Within r²SCAN, rock-salt MgS is found to have a bulk modulus of 80 GPa. In experiments on MgS (Fm-3m), the bulk modulus is 78.9 GPa (powder, high-pressure equation of state).
Within r²SCAN, tetragonal ordered Hf0.5Ti0.5Ru (space group P4/mmm, tetragonal) is found to have a bulk modulus of 217 GPa.
Within r²SCAN, SrGa4O7 (space group Pmn21) is found to have a bulk modulus of 37 GPa.
orthorhombic Mn1 Pd4 V1 (space group Pmmm, orthorhombic) was studied in r²SCAN, where its bulk modulus equals 162 GPa.